Calculated properties

At the DFT (r2SCAN) level, monoclinic Mn2PdZn9 in C2/m shows a largest spin moment within a sphere of 3.71 μB.

At the DFT (r2SCAN) level, YSc2 in R-3m shows a largest spin moment within a sphere of 0.38 μB.

According to DFT (r2SCAN), EuAu2In4 in Pnma has a largest spin moment within a sphere of 6.87 μB and a best other order less best altermagnet of -3.1 meV per magnetic atom.

According to DFT (r2SCAN), Zr3CoC in Cmcm has a largest spin moment within a sphere of 1.10 μB.

At the r2SCAN+U level, monoclinic LaY3Cr4O12 in Pm shows a largest spin moment within a sphere of 2.37 μB, a mean spin splitting in the top 1 eV of filled states of 0.018 eV, a mean spin splitting in the bottom 1 eV of empty states of 0.013 eV and a best other order less best altermagnet of 1.8 meV per magnetic atom.

At the r2SCAN+rVV10 level, monoclinic CuVO(SeO3)2 in P21/c shows a largest spin moment within a sphere of 0.67 μB and a best other order less best altermagnet of -5.4 meV per magnetic atom.

When NaFe4Sb12 (Im-3) is measured, the ordered moment is 0.25 μB (for Fe). At the DFT (r2SCAN) level, cubic NaFe4Sb12 in Im-3 shows a largest spin moment within a sphere of 1.64 μB and a best other order less best altermagnet of -32 meV per magnetic atom.

According to DFT (r2SCAN), orthorhombic YbMnGe in Pnma has a largest spin moment within a sphere of 3.89 μB and a best other order less best altermagnet of -100 meV per magnetic atom.

According to r2SCAN+rVV10, monoclinic Ba2YUS6 in P21/c has a largest spin moment within a sphere of 1.16 μB and a best other order less best altermagnet of -1.0 meV per magnetic atom.

At the r2SCAN+rVV10 level, orthorhombic KAgNpTe3 in Cmcm shows a largest spin moment within a sphere of 3.36 μB.

According to DFT (r2SCAN), MoMnGaC in P-6m2 has a largest spin moment within a sphere of 2.45 μB, a mean spin splitting in the top 1 eV of filled states of 0.042 eV, a mean spin splitting in the bottom 1 eV of empty states of 0.029 eV and a largest spin polarisation of a current of 0.0 %.

According to r2SCAN+U, monoclinic CaV4O8 in Cm has a largest spin moment within a sphere of 1.44 μB.